{"formula": "LiNaZnS₂", "sg": "#15", "xc": "hybrid DFT (HSE06)", "calculated minimum direct band gap [eV]": 3.888, "experiment": "LiNaZnS2 (alloy, P-3m1): band gap = 3.41 eV (UV-Vis transmission)"}
{"formula": "Hg2Zn3Se4Te", "sg": "R3m", "xc": "r²SCAN50", "calculated minimum direct band gap [eV]": 2.944}
{"formula": "Y₄In₃GaO₁₂", "sg": "#2", "xc": "DFT-PBEsol", "calculated minimum direct band gap [eV]": 2.866}
{"formula": "NaLiTe", "sg": "#131", "xc": "hybrid DFT (HSE06)", "calculated minimum direct band gap [eV]": 3.261}
{"formula": "KSbF₆", "sg": "#148", "xc": "PBEsol+SOC", "calculated minimum direct band gap [eV]": 4.926}
{"formula": "SrCaSnPbTe₄", "sg": "#10", "case": "+2% uniaxial strain along [010]", "xc": "WC", "calculated minimum direct band gap [eV]": 1.157}
{"formula": "Na₃Mn₂BiO₆", "sg": "#5", "xc": "mBJ", "calculated minimum direct band gap [eV]": 2.407}
{"formula": "Y₄HfZr₃O₁₄", "sg": "#166", "case": "+3% biaxial strain in the (0001) plane, other dimensions held", "xc": "vdW-DF-cx", "calculated minimum direct band gap [eV]": 3.045}
{"formula": "ScAlPAs", "sg": "#115", "xc": "hybrid DFT (HSE06)", "calculated minimum direct band gap [eV]": 2.145}
{"formula": "Bi₄Se₃O₄", "sg": "#38", "case": "-3.6% biaxial strain in the (010) plane", "xc": "DD-RSH-CAM", "calculated minimum direct band gap [eV]": 1.776}
{"formula": "ordered ZnS₀.₂₅Se₀.₇₅", "sg": "#215", "case": "at 2 GPa", "xc": "DD-r²SCANH", "calculated minimum direct band gap [eV]": 3.001}
{"formula": "Pb₂Sn₆Se₇S", "sg": "#8", "case": "-1% biaxial strain in the (010) plane", "xc": "DFT (LDA)", "calculated minimum direct band gap [eV]": 0.601}